Calculated properties

With HSE, we obtain for KLiF2 (C2/c) a cell volume per atom of 15.2 Å³ per atom.

Calculations on AlBNAs (R3m) (-3% uniaxial deformation along [0001]) with PBE+rVV10L yield a cell volume per atom of 12.3 Å³ per atom.

Calculations on BiPdTe (P-3m1) with r2SCAN+rVV10 yield a cell volume per atom of 25.5 Å³ per atom.

With r²SCAN, we obtain for LaNiH3 (Pm-3m) a cell volume per atom of 10.0 Å³ per atom.

Calculations on Sc4TaN5 (R-3m) with r²SCAN yield a cell volume per atom of 11.1 Å³ per atom.

Calculations on Be2NbN3 (C2/c) with r²SCAN yield a cell volume per atom of 9.7 Å³ per atom.

With r2SCAN+U, we obtain for LiFe2AsO6 (R3) a cell volume per atom of 9.6 Å³ per atom.

In the lab, unstrained GaAs (F-43m) shows a volume of 22.59 Å³/atom (diffraction). With GFN1-xTB (tight binding), we obtain for cubic gallium arsenide (+1.2% uniaxial deformation along [110]) a cell volume per atom of 24.2 Å³ per atom.

With r2SCAN+rVV10, we obtain for KMg4As2P (R-3m) a cell volume per atom of 24.2 Å³ per atom.

Measurements on KBr (Fm-3m) find a volume of 35.94 Å³/atom (diffraction). Calculations on KBr (Pm-3m) with GGA-PBE yield a cell volume per atom of 32.6 Å³ per atom.

With r2SCAN+U, we obtain for Li2V(PO4)F2 (P-1) a cell volume per atom of 9.7 Å³ per atom.

Calculations on CsMgAs (P63/mmc) with HSEsol yield a cell volume per atom of 33.6 Å³ per atom.